Compound  Symmetry  Case  experiment  Functional  Remark  Result
La₂Sn₁.₈Zr₀.₂O₇  Fd3̄m, no. 227  random mixed crystal  -  r²SCAN  -  mean first-shell distance R for Sn–O pairs 2.08 Å; mean first-shell distance R for Zr–O pairs 2.11 Å
KSO₃Cl  P3̄m1, no. 164  -  -  r²SCAN  -  average volume per atom 20.2 Å3/atom
a-Al₂O₃ with a crystalline Hf₃ScN₄ metal gate, with 7 O/nm² at the interface  -  -  -  r²SCAN  a learned potential made the glass; this method failed its lab check  effective work function 4.810 eV
MgPdAuGa  F-43m  -  -  r²SCAN  -  unscreened Drude plasma frequency ħω_p 8.03 eV; lowest plasmon energy ħω_pl 2.24 eV; photon-energy span of the clear window above the plasmon 0.00 eV; plasmonic quality factor −ε_1/ε_2 at 633 nm 2.9; solar absorptivity of the opaque material 25 %; T_vis of a 10 nm film 61 %
hexagonal-diamond Ge  -  +2% uniaxial strain along [1-100]  -  r²SCAN  -  lowest zone-center optical phonon frequency (negative if imaginary) 56.38 cm^-1
Y₂MoO₁₀Se₂  P1̄, no. 2  -  -  r2SCAN with spin–orbit coupling  -  energy separation of the spin-split valence bands 0.00 meV; valence-band spin-splitting constant 0.00 eV Å; spin-splitting energy ΔE (CB) 0.00 meV; coefficient α of the linear-in-k spin splitting in the conduction band 0.00 eV Å
P63/mmc Er(0001) on Cc Cu2SiS3(010)  -  -  -  r2SCAN+rVV10  this method failed a lab check: work of separation  work of separation (WoS) 3.30 J/m2
L12 Ni₃Ti  Pm3̄m, no. 221  -  Ni3Ti (P63/mmc): volume = 11.67 Å³/atom (diffraction)  GGA-PBEsol  -  average volume per atom 11.2 Å3/atom
Sr2PdAgN  P4/mmm  -  -  r²SCAN  -  spectral position of the reflectivity minimum 650 nm; reflectance at the dip minimum 40 %
TiH₂ (101) [I4/mmm]/BiOF (001) [P4/nmm]  -  -  -  r2SCAN+rVV10  this method failed a lab check: work of separation  work of separation (WoS) 0.76 J/m2
Au₂AgBa  R3̄m, no. 166  -  -  r²SCAN  -  electronic DOS at the Fermi energy 0.22 per eV per atom
IrNiYLa  Amm2, no. 38  -  -  r²SCAN  -  ε″ (interband, 0.5 eV) 36; ε″ (interband, 0.75 eV) 23; ε″ (interband, 1 eV) 33; ε″ (interband, 1.25 eV) 33; ε″ (interband, 1.5 eV) 28; ε″ (interband, 2 eV) 24
Na3Ag(NO3)4  R32  -  -  r²SCAN  -  electron effective mass in the ab plane 1.5 mₑ; m_e* along c 5.2 mₑ
melt-quenched amorphous (Hf₀.₄₃Ti₀.₃₁Zr₀.₂₆)O₂  -  -  -  r2SCAN with HSE06's shift  a learned potential made the glass  calculated E_Tauc 4.385 eV; refractive index n at λ = 633 nm 2.215
Ga₂LiSbO₆  C2/c, no. 15  -  -  r²SCAN  -  electron DOS mass m_de 0.34 mₑ; N_c at room temperature 4.9e+18 cm⁻³; energy offset of the second conduction band from the first 2.53 eV; hole mass 3.0 mₑ; m_h* (DOS) 9.4 mₑ; hole effective density of states (Nv) at room temperature 7.2e+20 cm⁻³
CuZn2AlSe4  I-4  -  -  r²SCAN  -  E_f -0.80 eV/atom
ZrS₂  R3̄m, no. 166  interstitial Li (Liᵢ)  -  r2SCAN+rVV10 with HSE06 band edges  -  (+/0) donor level above the valence band 1.62 eV; (+/0) donor level below the conduction band 0.02 eV
In₂Pt  Fm3̄m, no. 225  substitutional W on the In site (W_In), 1 in 16  -  HSEsol  -  electronic DOS in a window of about ±0.4 eV centered on the Fermi energy 0.416 states/eV per atom
Fe₂Eu₂Ge₂C  C2/m, no. 12  -  -  r²SCAN  -  average net Bader charge per Eu atom 1.38 e; average net Bader charge per Fe atom 0.20 e; average net Bader charge per Ge atom -0.90 e; average net Bader charge per C atom -1.35 e
KI₂  C2/m, no. 12  -  -  r2SCAN+rVV10  -  single-crystal elastic constant C44 9.8 GPa; single-crystal elastic constant C55 3.7 GPa; single-crystal elastic constant C66 1.9 GPa; single-crystal elastic constant C15 -3.5 GPa; single-crystal elastic constant C25 1.1 GPa; single-crystal elastic constant C35 2.0 GPa
Tl₃Cs₂I₂Br₃  C2/m, no. 12  -  -  HSE06  -  E_f -1.28 eV/atom
TaEu₂CeO₆  P2₁/c, no. 14  -  -  r2SCAN+U  -  average net Bader charge per Ce atom 2.04 e; average net Bader charge per Eu atom 1.62 e; average net Bader charge per Ta atom 2.96 e; average net Bader charge per O atom -1.38 e
Cu2CdGeTe2S2  C2  Ni on Cu's site  -  r2SCAN with HSE06 band edges  -  ZPL energy for hole capture by the 0 charge state 0.55 eV; lattice reorganization energy λ (h⁺ capture, initial q = 0) 0.12 eV; average phonon energy ⟨ħω⟩ for hole trapping at a defect of charge 0 19 meV; S (Huang–Rhys, lower bound) for h⁺ capture at q = 0 6.2; ΔE_b (classical, nonradiative hole capture, q = 0) 0.41 eV; emission maximum assuming radiative hole capture by a center of charge 0 0.43 eV
Sr2LaHfO6  C2/m  -  -  GGA-PBEsol  -  average volume per atom 15.4 Å3/atom